DFT results

In the lab, CoSb (γ, P63/mmc) shows a formation enthalpy of -41.8 kJ/mol. According to DFT-r2SCAN, cobalt monoantimonide (CoSb) (space group P6/mmm) has a ΔH_f of 0.13 eV atom⁻¹.
According to r²SCAN+rVV10, the magnesium aluminum lead carbide Mg5Al4Pb3C4 (space group R-3m) (non-spin-polarized) has a volume of 16.4 Å³ per atom.
At the r²SCAN+rVV10 level, lithium aluminum telluride (LiAlTe2) (space group Ibam) shows a ΔH_f of -0.78 eV atom⁻¹.
At the DFT-PBEsol level, the neutral O(i) defect in TaNbCN (space group P3m1) (periodic cell with 36 atoms) shows an electronic DOS in a window of about ±0.4 eV centered on the Fermi energy of 0.452 states/eV per atom.
At the PBE+D3(BJ) level, a sheet of PdNb2S6 (space group C2/m) (2 layers) shows an energy of cleavage of 0.54 J m⁻².
According to DFT-r2SCAN, the lithium palladium arsenide LiPdAs (space group F-43m) has a magnetic moment of 0.00 μB per atom.
According to PET-OMat-S (machine-learned potential), intermetallic WRe (space group Pm-3m) has a ΔH_f of 0.10 eV atom⁻¹.
At the DFT-r2SCAN level, intermetallic Rb2PbBi2 (space group Ibam) (non-spin-polarized) shows a density of 5.54 g/cm^3 and an energy of cohesion of 2.10 eV atom⁻¹.
At the DFT-PBEsol level, Sc2Al (space group P63/mmc) shows a lowest optical-branch frequency at the BZ center (negative for an imaginary mode) of 91.04 cm⁻¹.
According to r²SCAN+rVV10, KGeI3 (space group Cc) has a maximum longitudinal piezoelectric stress coefficient of 1.46 C/m2, a d_33,max of 129.9 pC/N, a maximum piezoelectric voltage constant g_33 of 375.7 mV m/N, a largest shear piezoelectric strain constant of 140.2 pC/N, a hydrostatic piezoelectric strain constant of 81.3 pC/N and a maximum electromechanical coupling coefficient k_t² of 44.9 %.
At the r²SCAN+U level, the iron vanadium oxide Fe4V3O13 (space group Cm) shows a density of 1.86 g/cm^3.
Experiment gives NiFe2O4 (inverse spinel, Fd-3m) an ordered moment of 4.86 μB (for Fe, tetrahedral A site, neutron diffraction). Experiment gives NiFe2O4 (spinel, Fd-3m) a saturation magnetisation of 0.34 T (saturation). At the r²SCAN+U level, inverse spinel nickel ferrite (space group Imma) shows a largest site-resolved magnetic moment of 4.00 Bohr magnetons, a magnetization of 1.24 T and an energy gain of the FM state over the most stable alternative spin configuration of -58 meV per magnetic atom.
According to DFT-r2SCAN, HfZrNi2P2 (space group P-3m1) has a volume of 14.5 Å³ per atom.
Experiment gives AgGaO2 (Pna21) a volume of 13.59 Å³/atom (293 K, diffraction). At the self-consistent phonons (a learned potential corrected by r²SCAN, on DFT's structure as the potential relaxed it when warm) level, α-AgGaO2 (space group R-3m) (temperature: 300) shows a static frequency of the softest supercell mode at 300 K from SCPH with an r2SCAN-corrected MLIP of 27 cm⁻¹, a static frequency of the softest cell-doubling mode at 300 K (SCPH, r2SCAN-corrected potential) of 27 cm⁻¹, a static frequency of the lowest Γ-point optical phonon at 300 K from SCPH with an r2SCAN-corrected potential of 77 cm⁻¹, a lowest optical ω_static(Γ), if polar (SCPH, 300 K, r2SCAN-corrected MLP) of 77 cm⁻¹, a degree of anharmonicity at 300 K (SCPH, machine-learned potential corrected to r2SCAN) of 0.23 and an equilibrium volume at 300 K (SCPH, r2SCAN-corrected MLIP) of 12.10 Å³ per atom.
At the DFT-PBEsol level, ordered InP0.5As0.5 (space group R-3m) shows a lowest optical-branch frequency at the BZ center (negative for an imaginary mode) of 98.10 cm⁻¹.
In experiments on unstrained GeTe (rhombohedral, R3m), the highest zone-centre phonon is 123 cm⁻¹ (A1 mode, Raman). At the DFT-PBEsol level, alpha-germanium telluride (space group R3m) (biaxially strained by +2% in the (11-20) plane) (remark: without LO-TO splitting) shows a top zone-centre optical mode of 131 cm⁻¹.
According to DFT-r2SCAN, the cobalt osmium tantalum oxide CoOsTaO6 (space group P42nm) has a largest site-resolved magnetic moment of 2.40 Bohr magnetons and a magnetization of 0.00 T.
At the r²SCAN+rVV10 level, RaInSn4 (space group P6/mmm) shows a ΔH_f of -0.29 eV atom⁻¹.
At the DFT-r2SCAN level, the scandium molybdenum gallium carbide ScMoGaC (space group P63mc) shows a volume of 14.5 Å³ per atom.
At the a learned potential, quasi-harmonic to first order, on a structure that the potential relaxed and DFT didn't level, intermetallic Hf14Sn (space group R-3) shows a mean linear thermal expansivity at 300 K calculated with a machine-learned force field (MLFF) of 6.6 10⁻⁶/K, a linear thermal expansivity α averaged over 300–1000 K with a machine-learned force field of 6.7 10⁻⁶/K, a mean Grüneisen constant at 300 K using a machine-learned force field of 1.16, a constant-volume temperature derivative of pressure at 300 K from a machine-learned force field of 2.11 MPa/K, an α_a(300 K) from a machine-learned interatomic potential of 6.8 10⁻⁶/K and a linear thermal expansion coefficient along the b axis at 300 K from a machine-learned potential of 6.8 10⁻⁶/K.
In experiments on AgBr (Fm-3m) at ambient pressure, the Young's modulus is 24.7 GPa. In experiments on AgBr (NaCl structure, Fm-3m) at ambient pressure, the C11 is 56 GPa. In experiments on AgBr (bromyrite, Fm-3m) at ambient pressure, the C44 is 7.2 GPa (single crystal, 299 K). In experiments on AgBr (rock salt, Fm-3m) at ambient pressure, the shear modulus is 8.89 GPa (298 K, Hill average of single-crystal constants, ultrasonic pulse). In experiments on AgBr (rock-salt, Fm-3m) at ambient pressure, the C12 is 33 GPa (single crystal, 300 K). At the DFT-PBEsol level, B1 silver bromide (at p = 6 GPa) shows a Voigt–Reuss–Hill shear modulus of 12.18 GPa, a VRH-averaged elastic modulus E of 34.84 GPa, a second-order elastic constant C11 of 136.4 GPa, a second-order elastic constant C12 of 56.46 GPa and a second-order elastic constant C44 of 3.87 GPa.
According to SevenNet-l3i5 (machine-learned potential), intermetallic CoPtPdZn (space group Pmm2) has a lowest optical-branch frequency at the BZ center (negative for an imaginary mode) of 60.73 cm⁻¹.
At the DFT-r2SCAN level, the potassium strontium antimonide KSrSb (space group P4/nmm) shows a density of 3.67 g/cm^3, a decomposition energy ΔE_d (compound minus competing phases) of 78 meV atom⁻¹ and an energy of cohesion of 2.64 eV atom⁻¹.
According to r²SCAN+D4, TaMoSe3Cl (space group P3m1) has a ΔH_f of -0.97 eV atom⁻¹.